Simulation summary

Within r²SCAN, BaCuZnGe2 (I-4m2) is found to have a 5p orbital population per Ba atom (occupied states) of 6.0, a mean energy of the filled barium 5p states measured from the Fermi level of -13.26 eV, a 3d orbital population per Cu atom (occupied states) of 9.8, a mean energy of the filled copper 3d states measured from the Fermi level of -2.91 eV, a 3d orbital population per Zn atom (occupied states) of 10 and a mean energy of the filled zinc 3d states measured from the Fermi level of -7.51 eV.

GaHgSbTe (R3m, no. 160) was studied in r2SCAN+rVV10, where its Hg phonon band center equals 63 cm^-1, its Ga phonon band center equals 157 cm^-1, its Sb phonon band center equals 125 cm^-1 and its Te phonon band center equals 112 cm^-1.

C5H3NO5 (C2/c, no. 15) was studied in r2SCAN+rVV10 shifted to the HSE06 gap, where its n(589 nm) at 18° from the a axis equals 1.71, its refractive index n for 589 nm light polarised at 36° to the c axis equals 1.96 and its index of refraction for b-polarized light (589 nm) equals 2.12.

NaKGe2Br6 (C2/c, no. 15) was studied in r2SCAN+rVV10, where its calculated band gap equals 2.78 eV.

Within r²SCAN, barium neptunium oxide (Ba2Np2O7) (Imma, no. 74) is found to have a conduction-band effective mass along a of 1.6 m_0, an electron mass parallel to the b-axis of 6.9 m_0 and an electron effective mass along c of 10 m_0.

intermetallic CoNiIn12 (I4/mmm, no. 139) (under biaxial strain of -1.5% in the (110) plane) was studied in r²SCAN, where its lattice parameter a equals 6.336 angstrom, its c equals 15.89 angstrom, its mass per unit volume equals 7.787 g/cm³, its average nearest-neighbour interatomic distance equals 2.821 angstrom, its minimum distance from In to its nearest neighbors equals 2.664 angstrom and its longest In bond length in the first coordination shell equals 3.379 angstrom.

A manganese-for-aluminum substitution (MnAl) in amorphous O0.6Al0.4 was studied in HSE (remark: this method failed its lab check; a learned potential made the glass; often metastable; the carrier often lies away from the defect), where its site-to-site spread (1σ) of the (+2/+1) transition level above the valence band maximum equals 0.33 eV.

K2CrMoN4 (P1) was studied in r²SCAN, where its mh at 16° to the (001) plane normal equals 0.64 m_0, its mh* (18° from a) equals 2.2 m_0 and its hole effective mass at 17° from the normal to the ac plane equals 2.4 m_0.

HgAg2GeSeS3 (Cm, no. 8) was studied in G₀W₀@r2SCAN (with r2SCAN's spin-orbit coupling added), where its calculated Eg^dir (G0W0+SOC) equals 0.99 eV and its smallest vertical gap minus band gap by single-shot GW including spin-orbit effects equals 0.00 eV.

A bismuth monovacancy (v_Bi) in bismuth magnesium vanadium oxide (BiMgVO5) (P2_1/c, no. 14) (at the allowed chemical potentials that minimize its formation energy) was studied in r2SCAN with HSE06 band edges (remark: further charges may be stable), where its ΔEf(q = +3) with the Fermi energy at the VBM equals 3.10 eV, its ΔEf(q = +2) with the Fermi energy at the VBM equals 2.94 eV, its ΔEf(q = +1) with the Fermi energy at the VBM equals 3.90 eV, its ΔEf(q = 0) with the Fermi energy at the VBM equals 5.10 eV, its ΔEf(q = -1) with the Fermi energy at the VBM equals 6.66 eV and its ΔEf(q = -2) with the Fermi energy at the VBM equals 8.17 eV.

Within HSE, intermetallic Hf3Cu (P4/mmm, no. 123) (in the Hf3Pd lattice) (remark: without LO-TO splitting) is found to have an ω_max(Γ) of 142 cm^-1.

In experiments on SrPbO3 (Pnma), the band gap is 1.76 eV (optical). Within DD-r2SCANH with spin-orbit coupling, orthorhombic strontium plumbate is found to have a calculated band gap of 1.85 eV.

Sn2Se2S (Cmc21) was studied in r2SCAN+rVV10, where its average interband contribution to Im(ε) in the 800–2500 nm range equals 16.

Within r²SCAN, Co2Ni (Cmcm) is found to have an elastic stiffness constant C11 of 384 GPa, an elastic stiffness constant C12 of 169 GPa, an elastic stiffness constant C13 of 122 GPa, an elastic stiffness constant C22 of 358 GPa, an elastic stiffness constant C23 of 147 GPa and an elastic stiffness constant C33 of 425 GPa.

A (100)-oriented surface of barium manganese uranium oxide (Ba2MnUO6) (Fm-3m, no. 225) (terminated by half a layer of Ba2O2 over MnUO4, from the bulk band edges) was studied in r2SCAN+U, where its conduction band minimum below the vacuum level equals 1.70 eV.

intermetallic CaAuCu4 (F-43m, no. 216) was studied in PET-MAD-S 1.6 (machine-learned potential), where its min. optical phonon freq. at Γ (imag. as negative) equals 80.68 cm^-1.

Within r²SCAN, intermetallic La2MgAg4Ga3 (P-4m2, no. 115) (remark: metallic, and in good metals electrons carry most of the heat) is found to have a K/μ of 3.70, a P-wave velocity VP of 3.73 km/s, a shear sound velocity of 1.66 km/s, an average sound speed v_avg of 1.88 km/s, a θ_Debye of 200 K and a minimum lattice thermal conductivity κ_min of 0.50 W/(m·K).

potassium silver magnesium fluoride (K3AgMg2F9) (C2/m, no. 12) was studied in r2SCAN shifted to the HSE06 gap, where its calculated absorption onset relative to the band gap equals 0.39 eV, its energy at which direct absorption first reaches 10 per micrometre equals 3.32 eV, its α_direct at λ = 589 nm equals 0.00 per μm and its ideal solar cell efficiency for a 0.5 μm thick absorber with direct absorption only equals 3.0 %.

Within r²SCAN, the intermetallic La2IrCu (100) surface (P2_1/m, no. 11) is found to have an E_vac − EF of 2.34 eV.

Within HSE, intermetallic PtPdAg4 (Pmmm, no. 47) is found to have an incompressibility of 122 GPa.

Sb3Te (Cmcm) was studied in r2SCAN+rVV10, where its color coordinate L* equals 93, its redness (a*) equals 1, its yellowness (b*) equals -1 and its CIELAB chroma C* equals 2.

Within PET-OMat-S (machine-learned potential), intermetallic Ti3Zn (P6_3/mmc, no. 194) is found to have a Voigt–Reuss–Hill shear modulus of 47.02 GPa, a polycrystalline Young's modulus (Hill) of 122.5 GPa, a C11 of 161.7 GPa, a C12 of 67.80 GPa, a C13 of 76.84 GPa and a C33 of 162.3 GPa.

A pair made of a magnesium monovacancy and a lithium-for-magnesium substitution (VMg–LiMg) in MgO (magnesium oxide) was studied in PBE0 (remark: the host may rearrange around Li_Mg–v_Mg(+1)), where its ε(+1/0) − Ev equals 0.65 eV.

Within a dielectric-dependent hybrid+SOC, a β-(Al0.75In0.25)2O3/β-Ga2O3 heterostructure, strained to β-Ga2O3 (010) is found to have a conduction band step from β-(Al0.75In0.25)2O3 to β-Ga2O3 of -0.812 eV, a calculated band gap of β-(Al0.75In0.25)2O3 of 6.079 eV and a calculated band gap of β-Ga2O3 of 5.041 eV.